DFT results

Formula & Symmetry & Case & Method & Remark & Computed band gap [eV] & expt. \\
\hline
Ga1 La7 N4 & P4/mmm, tetragonal & - & DFT (r2SCAN) & - & 0.00 & - \\
C$_{14}$H$_{11}$F$_6$N$_2$OP & P$\bar{1}$, triclinic & - & hybrid DFT (HSE06) & - & 2.85 & - \\
Br3 Ga1 Tl1 & P2$_1$/c, monoclinic & - & r2SCAN+rVV10 & - & 3.48 & - \\
ordered In$_{0.5}$Ga$_{0.5}$S & R3m, rhombohedral & +1% uniaxial strain along [0001] & HSE06+D3(BJ) & - & 2.01 & - \\
Ga2 Mn9 Si1 Ti6 & R$\bar{3}$m, rhombohedral & - & DFT (r2SCAN) & - & 0.00 & - \\
Ir1 Ni1 O6 Sr2 & Fm$\bar{3}$m, cubic & - & hybrid DFT (HSE06) & - & 1.81 & - \\
C$_{16}$H$_{13}$Br$_2$ClN$_2$O$_3$ & P2$_1$, monoclinic & - & r2SCAN+rVV10 & - & 3.55 & - \\
NiHfW3O12 & Pna21 & - & hybrid DFT (HSE06) & - & 5.15 & - \\
Cd1 Cl3 H3 S1 & Pm, monoclinic & - & HSE06+D3(BJ) & - & 3.01 & - \\
O4 Ru1 & C2/c, monoclinic & +2% biaxial strain in the (001) plane, other dimensions held & GW (G₀W₀@r2SCAN) & - & 5.00 & - \\
Mg1 Sr4 & I4/m, tetragonal & - & DFT (r2SCAN) & - & 0.00 & - \\
P4Se3 & Pnma & - & HSE06+D3 & - & 2.10 & - \\
chalcomenite (CuSeO$_3$·2H$_2$O) & - & - & hybrid DFT (HSE06) & - & 4.14 & - \\
Bi5 O12 Y3 & I$\bar{4}$3m, cubic & - & hybrid DFT (HSE06) & - & 3.89 & - \\
Hf1 Ni4 P2 & P4$_2$/mnm, tetragonal & - & hybrid DFT (HSE06) & - & 0.00 & - \\
Sr2RuAlSe6 & Fm-3m & - & HSE12s & - & 0.00 & - \\
IrN2 & P21/c & -2.4% biaxial strain in the (010) plane & hybrid DFT (HSE06) & - & 1.42 & - \\
Co1 Cr1 O12 V4 & P1, triclinic & - & hybrid DFT (HSE06) & - & 1.57 & - \\
Nb1 Rh1 Si1 & Pnma, orthorhombic & - & DFT (r2SCAN) & - & 0.00 & - \\
Ba2Ca2Sn2AsP3 & Cm & - & DFT-PBEsol & - & 0.44 & - \\
Cl1 K3 O4 Te1 & P$\bar{4}$3m, cubic & - & r2SCAN+D3(BJ) & - & 3.91 & - \\
Au2 Mo1 Pt2 & P$\bar{3}$m1, trigonal & +1% uniaxial strain along [1-100] & HISS & - & 0.00 & - \\
Bi1 P1 Te1 Zn1 & R$\bar{3}$m, rhombohedral & - & TPSSh & - & 0.95 & - \\
2H beta-GaSe & - & +1% uniaxial strain along [11-20] & SCAN0 & - & 2.68 & unstrained GaSe (P63/mmc): band gap 2.0 eV \\
CrAl2 & P6/mmm & - & PBEsol+SOC & - & 0.00 & - \\
Na3 Nd2 S6 Y1 & C2/m, monoclinic & - & DFT (r2SCAN) & 4f levels left out & 2.60 & - \\
Ag1 O3 Se1 & P2$_1$/m, monoclinic & on the lattice of AgTeO3 & HSEsol & - & 2.17 & - \\
TaV2Mo3 & I4/mmm & on the lattice of TaNb2Mo3 & hybrid DFT (HSE06) & - & 0.00 & - \\
KPbMnCl5 & C2/c & - & hybrid DFT (HSE06) & - & 4.76 & - \\
Co4 La2 Nb3 Ta1 & C222, orthorhombic & - & SG4 & - & 0.00 & - \\
Hg2 In1 Se1 & C2/m, monoclinic & (110) face, 7.8 Å film & hybrid DFT (HSE06) & - & 1.06 & - \\
KrF3 & P21/c & at 1 GPa & MN15 & - & 6.62 & - \\